Laboratory data

| composition | unit-cell volume [Å³], experimental |
|---|---|
| BiFeO3 (rhombohedral perovskite, R3c, hexagonal axes, 30 atoms per cell, powder, calcined at 860 C, multiphase sample, XRD Rietveld) | 372.9 |
| ZrCoSn (P-62m, 9 atoms per cell, diffraction) | 157.3 |
| Na2CdGe2S6 (Cc, Z = 4, 296 K, diffraction) | 1055 |
| N2 (α, Pa-3, Z = 4) | 179.8 |
| K2CoF4 (tetragonal, I4/mmm, Z = 2) | 217.1 |
| Cr3Os (Pm-3n, 8 atoms per cell, diffraction) | 102.8 |
| CaMn(CO3)2 (kutnahorite, R-3, hexagonal axes, Z = 3) | 337.4 |
| Te2Mo (P63/mmc, Z = 2, single crystal, 100 K, single-crystal X-ray diffraction) | 149.3 |